Simulation summary

Q: What does HISS give for the (110) surface of ScAu2Zn (Fm-3m) (4.6 Å film) (remark: doubtful: it includes the strain energy of another functional's geometry)?
A: The surface energy is 1.1 J m-2.

Task: estimate the r2SCAN+U result for TiNiLa2O6 (P21/c).
Answer: Pugh ratio (K/G) 2.06, longitudinal speed of sound 6.50 km/s, transverse speed of sound 3.53 km/s, Debye-averaged speed of sound 3.94 km/s, Debye temperature (ΘD) 510 K and minimum lattice thermal conductivity κ_min 1.4 W/m-K

Task: estimate the r2SCAN result for SrPd2AsP (I4mm).
Answer: main component Vzz of the EFG tensor at Sr -0.93 ×10²¹ V/m², strontium electric field gradient (EFG) asymmetry parameter 0.00, Sr quadrupolar coupling constant CQ (absolute value) 6.88 MHz, highest nuclear quadrupole resonance frequency of strontium 1.15 MHz, main component Vzz of the EFG tensor at As 15.1 ×10²¹ V/m² and arsenic electric field gradient (EFG) asymmetry parameter 0.00

Q: What does r2SCAN+rVV10 give for SnCu2I4 (C2/m)?
A: The nearest-neighbour bond length d(Cu–I) is 2.53 Å and the nearest-neighbour bond length d(Sn–I) is 3.16 Å.

Q: What does PBEsol give for the (100) surface of BaIr2Sn2 (I4/mmm) (6.7 Å film)?
A: The average nearest-neighbour interatomic distance is 2.723 Å, the film thickness (nucleus to nucleus) is 4.889 Å and the min. internuclear distance is 2.526 Å.

Task: estimate the r2SCAN result for Sn6CuSr (P4/mmm).
Answer: avg. Bader vol. (Sr) 23.2 Å3, avg. Bader vol. (Cu) 16.2 Å3 and avg. Bader vol. (Sn) 31.2 Å3

Q: What does r2SCAN+rVV10 give for ThTl4Se4 (C2/m)?
A: The ΔEf is -1.0 eV/atom.

Task: estimate the PBEsol result for GaCd2NaSe3S (Cm).
Answer: ΔEf -0.7 eV/atom

Task: estimate the HSE06 result for the (100) surface of SmCrS3 (Pnma) (ending in S over Sm, from the bulk band edges) (remark: 4f levels left out).
Answer: surface ionization potential 6.0 eV

Task: estimate the r2SCAN result for Co2ZrB2 (I4/mmm).
Answer: interband part of Im ε(ω) at a photon energy of 3 eV 8.7 and interband part of Im ε(ω) at a photon energy of 5 eV 9.5

Task: estimate the r2SCAN result for Sr2AgIn (Fm-3m).
Answer: wavelength of the reflectance dip 650 nm and dip reflectance 36 %

Q: What does MVS give for WLuBa2O6 (P4/mmm) (+1% [100] uniaxial strain)?
A: The mean density of states in a window of roughly ±0.2 eV centred on EF is 0.122 states/eV per atom.

Q: What does PBEsol give for In substituting for Al in γ′-Ni3Al (Pm-3m) (11.1% In)?
A: The lattice parameter a is 3.539 Å, the mean dopant-site bond length (CN = 12) is 2.568 Å and the volume change per atom is 1.674 %.

Task: estimate the r2SCAN result for β-Si3N4 (P63/m) (+1% uniaxial strain along [0001]).
Answer: mean atomic volume 10 Å³/atom
Measurements on unstrained Si3N4 (P63/m) find a volume of 10.39 Å³/atom (150 K, diffraction).

Q: What does r2SCAN+rVV10 with HSE06 band edges give for a fluorine-for-selenium substitution in Sc2GeSe4 (Fd-3m) (defect formation energy minimized over growth conditions)?
A: The formation energy (EF = Eg/2) is 1.27 eV.

Task: estimate the PBEsol+DMFT at 600 K with a fixed double counting result for VScYN3 (P3m1) (double counting: fixed, bands: pbesol, kelvin: 600).
Answer: share of the density of states projected onto magnetic ions at the poorer gap edge in dynamical mean-field theory (0 if there is no gap or a wide band sets it) 0.00 %